Calculated properties

According to DFT-r2SCAN, silver copper zinc chloride (AgCuZnCl4) in Cmcm, #63 has a mean atomic volume of 22.6 Å³ per atom. At the DFT-r2SCAN level, beryllium chromium molybdenum oxide (BeCrMoO7) in P1, #1 shows a mean atomic volume of 16.2 Å³ per atom. At the DFT-PBEsol level, CoB3S3 in Cmc21, #36 shows a mean atomic volume of 10.9 Å³ per atom. According to DFT-r2SCAN, intermetallic ZrReBe in Pnma, #62 has a mean atomic volume of 14.9 Å³ per atom. According to DFT (LDA), zinc-blende gallium arsenide (P = 4 GPa) has a mean atomic volume of 21.3 Å³ per atom. Experiment gives GaAs (F-43m) at ambient pressure a volume of 22.59 Å³/atom (diffraction). According to DFT-r2SCAN, Li6SrIn in R-3m has a mean atomic volume of 24.7 Å³ per atom. According to DFT-r2SCAN, intermetallic Rh5AuAl4 in P4/mmm, #123 has a mean atomic volume of 13.7 Å³ per atom. According to DFT-r2SCAN, vanadium phosphide in P63/mmc, #194 has a mean atomic volume of 13.7 Å³ per atom. At the DFT-r2SCAN level, tantalum tungsten germanide (Ta3W3Ge2) in R32, #155 shows a mean atomic volume of 16.0 Å³ per atom. According to r2SCAN+rVV10, SrZnSnSe4 in Ama2 has a mean atomic volume of 27.7 Å³ per atom. According to r2SCAN+rVV10, SiB2O5 in R32, #155 has a mean atomic volume of 14.4 Å³ per atom. At the r2SCAN+rVV10 level, gadolinium silver germanide (GdAgGe) in P-62m, #189 shows a mean atomic volume of 20.8 Å³ per atom. As measured, it has a volume of 20.92 Å³/atom (diffraction). According to DFT-r2SCAN, magnesium cobalt silicide (MgCoSi) in P4122, #91 has a mean atomic volume of 13.4 Å³ per atom. According to rev-vdW-DF2, ruthenium aluminide in P63/mmc, #194 has a mean atomic volume of 14.1 Å³ per atom. As measured, RuAl (Pm-3m) has a volume of 13.39 Å³/atom (diffraction). According to DFT-r2SCAN, LaB2O4Cl in P-1, #2 has a mean atomic volume of 13.6 Å³ per atom. In the lab, it shows a volume of 13.53 Å³/atom (diffraction). At the r2SCAN+rVV10 level, rubidium hafnium bismuth sulfide (Rb4HfBi2S) in Pm, #6 shows a mean atomic volume of 41.2 Å³ per atom. At the r2SCAN+rVV10 level, potassium copper trichloride in C2/m, #12 shows a mean atomic volume of 26.8 Å³ per atom. In the lab, KCuCl3 (P21/c) shows a volume of 24.06 Å³/atom (diffraction). At the r2SCAN+rVV10 level, K3BP2 in P21/c, #14 shows a mean atomic volume of 29.7 Å³ per atom. In experiments on K3BP2 (C2/c), the volume is 29.20 Å³/atom (diffraction). At the r2SCAN+rVV10 level, Ba5O4S in I4/m shows a mean atomic volume of 23.3 Å³ per atom. According to DFT-PBE, barium strontium niobium oxide (BaSrNb2O6) in Fm-3m, #225 (biaxially strained by -2.25% in the (001) plane) has a mean atomic volume of 13.2 Å³ per atom. At the DFT-PBE level, AlBP2 in P3m1, #156 (uniaxial strain ∥ [1-100]: +1.5%) shows a mean atomic volume of 16.3 Å³ per atom. According to DFT (LDA), niobium molybdenum nitride (Nb2MoN3) in P-6m2, #187 has a mean atomic volume of 10.1 Å³ per atom. According to DFT-r2SCAN, Ca2O3(BrO3)3 in P1, #1 has a mean atomic volume of 14.6 Å³ per atom. According to DFT-r2SCAN, intermetallic LuRh4Zn3 in Im-3m, #229 has a mean atomic volume of 14.5 Å³ per atom. According to MACE-MPA-0 (machine-learned potential), rock-salt LaTe in Fm-3m (at 4.5 GPa) has a mean atomic volume of 31.8 Å³ per atom. Experiment gives LaTe (Fm-3m) at ambient pressure a volume of 33.32 Å³/atom (diffraction). According to r2SCAN+rVV10, cubic magnesium germanide has a mean atomic volume of 21.4 Å³ per atom. According to r2SCAN+U, yttrium molybdenum oxide (YMo3O6) in R3, #146 has a mean atomic volume of 12.7 Å³ per atom. At the DFT-PBE level, NbSiAs in P4/nmm shows a mean atomic volume of 16.4 Å³ per atom. Measurements on it find a volume of 16.04 Å³/atom (diffraction). At the r2SCANh level, Ba2PdO3 in Immm shows a mean atomic volume of 17.4 Å³ per atom. Experimentally, Ba2PdO3 (Immm) has a volume of 17.39 Å³/atom (diffraction). According to rev-vdW-DF2, carbon in R-3m, #166 (P = 3 GPa) has a mean atomic volume of 8.4 Å³ per atom. Experiment gives C (Fd-3m) at ambient pressure a volume of 5.67 Å³/atom (323 K, diffraction). According to r2SCAN+rVV10, NaHgAs in Pbcm has a mean atomic volume of 25.7 Å³ per atom. According to AM05, B19 MgCd has a mean atomic volume of 20.7 Å³ per atom. When it is measured, the volume is 21.31 Å³/atom (diffraction).